DFT results

V2RhPd (P4/mmm) by r2SCAN meta-GGA => elastic constant C11 375 GPa, elastic constant C12 56.1 GPa, elastic constant C13 138 GPa, elastic constant C33 347 GPa, elastic constant C44 119 GPa, elastic constant C66 42.6 GPa
YMg11Pd (No. 12) by r2SCAN meta-GGA => formation enthalpy -0.15 eV per atom
Ca2NiGa3Al4 (No. 115) by WC => formation enthalpy -0.35 eV per atom
chalcopyrite ZnGeAs2 (I-42d), on the r2SCAN structure by HSE06 with spin-orbit coupling => theoretical smallest direct gap 0.95 eV [experiment: band gap = 1.15 eV]
MgZr2Ir5B2 (P4/mbm) by r2SCAN meta-GGA => unscreened Drude plasma energy 3.39 eV, unscreened plasma energy (minimum over polarisation directions) 0.92 eV, lowest bulk plasmon energy 22.08 eV, total solar absorptance of an opaque surface 47 %, visible transmittance T_vis at a film thickness of 10 nm 18 %, hyperbolic spectral bandwidth Δ(ħω) 0.43 eV
LuScSi2O7 (C2/m), random alloy by r2SCAN meta-GGA => average Lu–O nearest-neighbor distance 2.21 angstrom, average Sc–O nearest-neighbor distance 2.14 angstrom
PtWO4 (No. 65) by HSE06 hybrid DFT => theoretical smallest direct gap 0.83 eV, theoretical E_g^SOC 0.62 eV, D_calc 7.38 g/cm3, decomposition energy (negative if stable) 207 meV/atom
C2H9FeNO7P2 (No. 2) by HSE06 hybrid DFT => theoretical smallest direct gap 4.22 eV
Mg3Mn5O4(BO3)4 (No. 1) by r2SCAN+U => B/G 2.04, longitudinal speed of sound 7.56 km s⁻¹, transverse wave speed c_T 4.12 km s⁻¹, mean acoustic wave velocity 4.59 km s⁻¹, Debye temperature 637 K, minimum lattice thermal conductivity κ_min 1.9 W/mK
NaCrTe2 (No. 166) by DFT (PBEsol) (remark: doubtful: the cell is unstable against strain in DFT) => elastic modulus C11 45.72 GPa, elastic modulus C12 18.68 GPa, elastic modulus C13 22.79 GPa, elastic modulus C33 90.24 GPa, elastic modulus C44 -10.42 GPa
CoBO3 (No. 167) by r2SCAN+U => ε_inf 5.72, lattice contribution to the static dielectric constant 2.25, refractive index 2.39, optical birefringence 0.141, electronic zero-frequency reflectivity R(0) 0.168, electronic polarizability α_e 5.72 Å³ per formula unit
claudetite I (arsenic(III) oxide) by r2SCAN+rVV10 => V/N 15.2 Å^3/atom [experiment: volume = 15.41 Å³/atom (diffraction)]
AlN (aluminum nitride), zirconium-vacancy pair (Zr_Al–V_Al) by HSE06 hybrid DFT (remark: v_Al can rearrange into a lower defect) => pairing energy (Zr_Al⁺ + V_Al⁺ -> (Zr_Al–V_Al)²⁺, > 0 is attractive) -0.53 eV, pairing energy (Zr_Al⁺ + V_Al⁰ -> (Zr_Al–V_Al)⁺, > 0 is attractive) 0.40 eV, pairing energy (Zr_Al⁺ + V_Al⁻ -> (Zr_Al–V_Al)⁰, > 0 is attractive) 1.40 eV, pairing energy (Zr_Al⁺ + V_Al²⁻ -> (Zr_Al–V_Al)⁻, > 0 is attractive) 1.80 eV, pairing energy (Zr_Al⁺ + V_Al³⁻ -> (Zr_Al–V_Al)²⁻, > 0 is attractive) 2.23 eV
AgPbBiCl6 (No. 163) by r2SCAN+rVV10 => energy above hull (E_hull) 32 meV/atom, energy of cohesion 3.01 eV per atom, D_calc 4.75 g/cm3, ΔE_f with SOC -1.068 eV per atom
Y6AlGaC2 (No. 225) by MACE-MPA-0 (machine-learned potential) => formation enthalpy -0.48 eV per atom
V2FeGa (No. 216) by r2SCAN meta-GGA => λ at the reflectance dip 460 nm, reflectivity at the dip wavelength 50 %
Ba4Au4BiSb3 (P-43m) by DFT-LDA => V/N 30.7 Å^3/atom
CaSc2Pt3 (P4/mmm) by PET-OMat-S (machine-learned potential) => V/N 19.3 Å^3/atom
Zr3Te (No. 123), selenium incorporated on the tellurium sublattice (Se_Te), on 1 of 8 sublattice sites by HSE06 hybrid DFT => electronic density of states near the Fermi level (within about 0.4 eV) 0.628 states/eV per atom
Na4SrGe2Se6 (No. 5) by r2SCAN+rVV10 => energy above hull (E_hull) 0.0 meV/atom, energy of cohesion 3.56 eV per atom, D_calc 3.99 g/cm3
AgPtRhO4 (No. 74), temp. 600 K by r2SCAN meta-GGA => 50% thermal conductivity accumulation frequency 118 cm-1, 90% thermal conductivity accumulation frequency 300 cm-1
Pd14AuBi (No. 123), neutral bismuth-on-palladium antisite defect (Bi_Pd) (site 5 of 5), 32 atoms per supercell by r2SCAN+SOC => electronic density of states near the Fermi level (within about 0.4 eV) 1.092 states/eV per atom
K4Pu3HfS8 (No. 166) by r2SCAN+rVV10 => plasma energy ħω_p 0.56 eV, rms Fermi velocity ⟨v_F²⟩^(1/2) 0.74 ×10⁵ m/s, ρ_0λ product 150 ×10⁻¹⁶ Ω m², plasma frequency along the direction where it is lowest 0.37 eV, ω_p,max 0.63 eV, ρλ along the most favorable axis 116 ×10⁻¹⁶ Ω m²
HfIrPtCu (No. 47) by r2SCAN meta-GGA => reflectance at 450 nm 59 %, reflectance at 550 nm 58 %, reflectance at 633 nm 58 %, reflectance at 650 nm 58 %